We ran r²SCAN on ZrPuN$_2$Te in P2$_1$/m and found that its magnitude of m$_s$(Pu) with SOC is 3.47 Bohr magnetons, its magnitude of m$_s$(N) with SOC is 0.09 Bohr magnetons and its total spin mag. moment incl. SO coupling is 3.85 μB per formula unit. We ran r²SCAN on CaAu4ZnGa2 in R-3m and found that its shear elastic modulus is 14.6 GPa, its E-modulus is 41.1 GPa, its lateral contraction ratio ν is 0.41, its density ρ is 11.3 g/cm3, its bulk modulus is 71.8 GPa and its universal elastic anisotropy (A$_U$) is 3.6. When YRhCuGe2 in I-4m2 is calculated with r²SCAN, the mean Bader atomic volume of yttrium is 15.7 Å^3, the mean Bader atomic volume of rhodium is 19.6 Å^3, the mean Bader atomic volume of copper is 13.7 Å^3 and the mean Bader atomic volume of germanium is 18.5 Å^3. We ran r²SCAN on Zn$_8$Rh$_4$Y in I4/mmm and found that its 4d-projected local density of states at the Fermi level per eV per yttrium atom is 0.73, its 4d-projected local density of states at the Fermi level per eV per rhodium atom is 0.37 and its 3d-projected local density of states at the Fermi level per eV per zinc atom is 0.010. When GaHf$_2$As$_3$ in P$\bar{4}$m2 is calculated with r²SCAN, the elastic constant C$_{11}$ is 217 GPa, the elastic constant C$_{12}$ is 70.4 GPa, the elastic constant C$_{13}$ is 68.3 GPa, the elastic constant C$_{33}$ is 225 GPa, the elastic constant C$_{44}$ is 43.2 GPa and the elastic constant C$_{66}$ is 119 GPa. When GaCr4S8 in F-43m is calculated with HSE06, the calculated band gap is 0.00 eV. We ran PBE0 on Sn on Ga's site next to Sn on Ga's site in InGaZnO4 in P2/m (an ordered alloy) and found that its association energy ((Sn$_\text{Ga}$-Sn$_\text{Ga}$)$^{2+}$ formed from Sn$_\text{Ga}^{+}$ + Sn$_\text{Ga}^{+}$, positive if bound) is -0.44 eV. We ran r2SCAN+rVV10 on La$_6$GeAs$_2$Se$_3$ in C2/m and found that its elastic constant C$_{46}$ is -9.8 GPa. When holes in Cd2SnSiAs4 in I-4 is calculated with HSE06 + spin-orbit coupling, the S (600 K, doping 1e+18 cm⁻³) is 580 uV/K, the S (600 K, doping 1e+19 cm⁻³) is 385 uV/K, the S (600 K, doping 1e+20 cm⁻³) is 209 uV/K and the S (600 K, doping 1e+21 cm⁻³) is 85 uV/K. We ran HSE06 on TaAgCl$_6$ in R$\bar{3}$ and found that its lowest optical phonon frequency at Γ (imaginary shown as negative) is 31.47 cm^-1. We ran r²SCAN on Zn$_5$Pd$_2$Y in Immm and found that its reflectivity at 450 nm is 57 %, its reflectivity at 550 nm is 74 %, its reflectivity at 633 nm is 80 % and its reflectivity at 650 nm is 81 %. We ran r2SCAN with HSE06 band edges on the point defect Nb$_\text{Mo}$ in MoTmO$_4$F in C2/m (remark: further charges may be stable) and found that its no-phonon line energy for electron trapping by the defect in charge state 0 is 3.62 eV, its lattice reorganization energy λ (e⁻ capture, initial q = 0) is 0.99 eV, its mean phonon energy ħω for electron capture at q = 0 is 63 meV, its lower bound on the electron–phonon coupling strength (Huang–Rhys S) for electron capture at defect charge 0 is 15.7 and its luminescence peak if a centre of charge 0 captures an electron radiatively is 2.63 eV. We ran HSE06 on UCa$_2$Na$_2$S$_6$ in C2/m and found that its calculated band gap is 2.42 eV. When SrRu2Ga5 in Immm is calculated with r²SCAN, the plasma frequency is 3.88 eV, the Fermi velocity v$_F$ (rms) is 4.59 ×10⁵ m/s, the resistivity–mean free path product (ρλ) is 16.6 ×10⁻¹⁶ Ω m², the minimum unscreened plasma frequency is 3.02 eV, the highest plasma frequency ω$_p$ in any direction is 4.82 eV and the resistivity scaling figure of merit ρλ for the best axis is 10.9 ×10⁻¹⁶ Ω m². We ran r²SCAN on InCm$_2$SbO$_7$ in Imma and found that its calculated band gap is 2.07 eV. When PuLi$_2$RbCl$_6$ in R$\bar{3}$ is calculated with r2SCAN+rVV10 shifted to the HSE06 gap, the static index of refraction (electronic only) is 1.58, the high-frequency dielectric constant is 2.48, the refractive index at 589 nm is 1.59, the double refraction at long wavelengths is 0.023, the 589 nm birefringence is 0.025 and the Abbe number V$_d$ is 55. When triclinic C₁₆H₁₁AgN₄O₃ in P1̄ is calculated with r2SCAN+rVV10 shifted to the HSE06 gap, the calculated absorption onset relative to the band gap is 0.01 eV, the photon energy at which the direct absorption coefficient reaches 10 μm⁻¹ is 3.44 eV, the α$_{direct}$ at λ = 589 nm is 0.00 per μm and the ideal solar conversion efficiency of a 0.5 micron thick PV cell without phonon-assisted absorption is 10.3 %. When InCs$_3$Br$_6$ in P4$_2$/m is calculated with r2SCAN+rVV10, the calculated band gap is 3.15 eV. When ZnCoTiP$_3$O$_{12}$ in R3c (at 300 K) is calculated with r2SCAN+U, the cubic force at classical thermal amplitudes (% of harmonic) is 13, the 4ph percentage of the scattering rate of heat-carrying modes is 16 and the off-diagonal contribution to lattice thermal conductivity in percent is 40. We ran r²SCAN on Sm2Pd2In in P4/mbm (remark: 4f levels left out) and found that its calculated band gap is 0.00 eV. When Cu2Au4Zn5 in P2/m is calculated with r²SCAN, the elastic constant C$_{11}$ is 156 GPa, the elastic constant C$_{12}$ is 113 GPa, the elastic constant C$_{13}$ is 92.8 GPa, the elastic constant C$_{22}$ is 195 GPa, the elastic constant C$_{23}$ is 104 GPa and the elastic constant C$_{33}$ is 170 GPa. When Pd$_6$Sr$_2$BP in R$\bar{3}$m is calculated with r²SCAN, the Pd 4d electron count per atom (filled states) is 9.4, the palladium 4d band centre (filled states only, Fermi level at zero) is -3.15 eV, the B 2p electron count per atom (filled states) is 2.6, the boron 2p band centre (filled states only, Fermi level at zero) is -4.04 eV, the P 3p electron count per atom (filled states) is 3.9 and the phosphorus 3p band centre (filled states only, Fermi level at zero) is -4.06 eV. We ran r²SCAN on Si$_\text{Sb}$–V$_\text{Ga}$ in zinc-blende GaSb in F$\bar{4}$3m (remark: Si_Sb–v_Ga can rearrange into a lower defect) and found that its trap level E$_t$ − E$_v$ (2-/3-) is 0.41 eV. When TlSbP$_2$S$_6$ in P2$_1$ is calculated with r2SCAN+rVV10, the shear elastic modulus is 10.9 GPa, the E-modulus is 27.9 GPa, the lateral contraction ratio ν is 0.28, the density ρ is 3.98 g/cm3, the bulk modulus is 21.0 GPa and the universal elastic anisotropy (A$_U$) is 1.2. When the point defect H$_\text{i}$ in delta-BiB$_3$O$_6$ (in the growth that favours it most) is calculated with r2SCAN with HSE06 band edges (remark: further charges may be stable), the formation energy with the Fermi level at midgap is 0.97 eV. When interstitial Cu in amorphous La2O3 (mean over sites) is calculated with HSE06 (remark: this method missed its lab check; a learned potential made the glass; only 1 of 5 sites gave a value), the unrelaxed charge transition level from E$_{VBM}$, +2 → +3 in the +2 geometry is -0.31 eV and the vertical charge transition level below the CBM, charge +2 to +3 is 5.01 eV. When RbInThCl6 in P-31c is calculated with r2SCAN+rVV10, the Rb 4p electron count per atom (filled states) is 6.0, the occupied Rb 4p band center relative to the valence band maximum is -9.66 eV, the In 5s electron count per atom (filled states) is 2.0, the occupied In 5s band center relative to the valence band maximum is -1.77 eV, the In 5p electron count per atom (filled states) is 0.7 and the Th 6d electron count per atom (filled states) is 2.0. When LaCuO2 in P63/mmc is calculated with SevenNet-0 (machine-learned potential), the mean atomic volume is 18.3 Å^3/atom. Experimentally, LaCuO2 (R-3m) has a volume of 18.10 Å³/atom (diffraction). When the neutral point defect Se$_\text{Ag}$ (next to 3 Ag, 3 Se and 1 Te) in Ag$_2$SrSeTe in P3m1 (30-atom cell) is calculated with r²SCAN, the mean outward NN displacement Δr around the defect is 0.127 Å and the largest displacement magnitude among host-lattice atoms is 0.754 Å. When SrMg2InSn in I4mm (+3.6% shear strain between [110] and [001]) is calculated with r²SCAN, the lowest optical phonon frequency at Γ (imaginary shown as negative) is 72.98 cm^-1. We ran r²SCAN on AlNiNb in Amm2 and found that its mean atomic volume is 14.1 Å^3/atom. We ran r²SCAN on Ga$_3$Ir$_4$Fe in P4/mmm and found that its saturation magnetic polarisation J$_s$ is 0.48 T and its spin polarization of the density of states at the Fermi level is -39 %.